Computed values

Rb2MgVCl6 in Pmma
functional: r2SCAN
largest atomic moment: 2.40 μB
magnetisation: 0.00 T
lead of parallel spins over the best other order: -143 meV per magnetic atom

AsMn4Te3 in P-6m2, no. 187
functional: r2SCAN
largest atomic moment: 4.30 μB
magnetisation: 0.00 T
size of the spin polarisation at Fermi level: 0.0 %
lead of parallel spins over the best other order: -87 meV per magnetic atom

AsLiMn in P-62m, no. 189
functional: r2SCAN
largest atomic moment: 4.27 μB
size of the spin polarisation at Fermi level: 47 %
measured: AsLiMn (tetragonal, antiferromagnetic, P4/nmm): ordered moment = 3.72 μB (for Mn, 1.6 K, neutron powder diffraction)

AsBa2NiO6 in R-3m, no. 166
functional: r2SCAN+U
largest atomic moment: 1.74 μB
magnetisation: 0.00 T
lead of parallel spins over the best other order: -7.6 meV per magnetic atom

AlGdRh in Pnma, no. 62
functional: r2SCAN
remark: the magnetic order is undecided
largest atomic moment: 7.08 μB
magnetisation: 0.00 T
size of the spin polarisation at Fermi level: 0.0 %
lead of parallel spins over the best other order: -3 meV per magnetic atom

CoMnO3(OH) in P21/m
functional: r2SCAN
largest atomic moment: 2.39 μB
magnetisation: 0.00 T
lead of parallel spins over the best other order: -10 meV per magnetic atom

TiNb2Sn in P42/mmc
functional: r2SCAN
largest atomic moment: 0.72 μB
magnetisation: 0.20 T
size of the spin polarisation at Fermi level: 12 %
lead of parallel spins over the best other order: 8 meV per magnetic atom

BaNa2Se4V in P-421c, no. 114
functional: r2SCAN
largest atomic moment: 1.00 μB
magnetisation: 0.05 T
size of the spin polarisation at Fermi level: 100 %
lead of parallel spins over the best other order: 0.0 meV per magnetic atom

AuGdSi in P-6m2, no. 187
functional: r2SCAN
largest atomic moment: 7.13 μB
magnetisation: 0.00 T
size of the spin polarisation at Fermi level: 0.0 %
lead of parallel spins over the best other order: -1 meV per magnetic atom

CsPd3Te2 in R-3m, no. 166
functional: r2SCAN+rVV10
remark: the magnetic order is undecided
largest atomic moment: 0.05 μB
magnetisation: 0.01 T
size of the spin polarisation at Fermi level: 3 %
lead of parallel spins over the best other order: 0.6 meV per magnetic atom

CoCs4I2O2 in Immm, no. 71
functional: r2SCAN+rVV10
largest atomic moment: 1.99 μB
magnetisation: 0.00 T
lead of parallel spins over the best other order: -177 meV per magnetic atom

CaMoO3 in Pnma, no. 62
functional: r2SCAN+U
largest atomic moment: 1.02 μB
magnetisation: 0.00 T
lead of parallel spins over the best other order: -62 meV per magnetic atom

ilmenite nickel titanate
functional: r2SCAN+U
largest atomic moment: 1.69 μB
magnetisation: 0.00 T
lead of parallel spins over the best other order: -2 meV per magnetic atom
measured: ordered moment = 2.3 μB (for Ni, neutron diffraction), saturation moment per atom = 0.446 μB (in a saturating field, 1.5 K, pulsed-field magnetisation)

Al6Gd2Ge4Pt in R-3m, no. 166
functional: r2SCAN
largest atomic moment: 7.07 μB
magnetisation: 0.64 T
size of the spin polarisation at Fermi level: 9 %
lead of parallel spins over the best other order: 4 meV per magnetic atom

Ba3Gd2O9W in P-3m1, no. 164
functional: r2SCAN+U
remark: the magnetic order is undecided
largest atomic moment: 6.80 μB
magnetisation: 0.68 T
lead of parallel spins over the best other order: 0.0 meV per magnetic atom

cubic CsF3V
functional: r2SCAN+U
largest atomic moment: 2.32 μB
magnetisation: 0.00 T
lead of parallel spins over the best other order: -25.9 meV per magnetic atom